DFT results

trigonal Ga2Mg2SeS4(0001) surface [P-3m1], terminated by S over Ga by r²SCAN+rVV10 => work of cleavage 16.2 meV/Å², tensile surface stress τ averaged over in-plane directions 0.1 N/m
BaPb4Zr2Ti3O15 [Pm] by r2SCAN meta-GGA => occupation n_5p per Ba atom 5.9, mean energy of the filled barium 5p states measured from the valence band edge -10.63 eV, occupation n_6s per Pb atom 1.8, mean energy of the filled lead 6s states measured from the valence band edge -5.51 eV, occupation n_6p per Pb atom 0.9, mean energy of the filled lead 6p states measured from the valence band edge -3.16 eV
Fe5Ga3 [Cmmm] by r2SCAN meta-GGA => volume magnetization μ0M 1.50 T, Fermi-level spin polarization -12 %
monoclinic Fe22Ni7O40 [P2] by r²SCAN+U => maximum atomic magnetic moment μ_max 3.98 μB, volume magnetization μ0M 0.38 T, FM stabilisation energy against the most favourable competing order -214 meV per magnetic atom
orthorhombic AgCuCa2 [Amm2] by r2SCAN meta-GGA => density of electronic states at εF 0.56 per eV per atom
mullite-type Ga4Bi2O9 by HSE06 hybrid DFT => computed smallest direct band-gap energy Eg,dir 4.28 eV, computed band-gap energy (incl. SOC) 4.07 eV [experiment: band gap = 2.75 eV (powder)]
triclinic C13H12N4O [P-1] by r²SCAN+rVV10 => electron effective mass 3.50 m_0
cubic SnZr7 [Fm-3m] by r2SCAN meta-GGA => ε2 at 3 eV excluding the intraband (Drude) term 15, ε2 at 5 eV excluding the intraband (Drude) term 8.1
tetragonal Pt4Pd3Fe [I4/mmm] by r2SCAN meta-GGA => net magnetic moment μ 0.78 μB per atom
rhombohedral ordered Hf0.25Zr0.75Sb [R3] by r2SCAN meta-GGA => shortest Hf–Sb distance 2.95 Å, shortest Zr–Sb distance 2.95 Å
tetragonal VK2PN4 [I-4] by HSE06 hybrid DFT => computed E_gap 2.50 eV
monoclinic ZrH2I2Br2 [C2/m] by r²SCAN+rVV10 => H quadrupolar coupling magnitude 0.220 MHz, highest H NQR frequency 0.165 MHz, Vzz at the I nucleus -39.4 ×10²¹ V/m², I quadrupolar asymmetry parameter ηQ 0.08, I quadrupolar coupling magnitude 655 MHz, highest I NQR frequency 196 MHz